Tables give the atomic electron affinity of vanadium (V) as 51 kJ/mol. The atomic electron affinity of chromium (Cr) is 65 kJ/mol.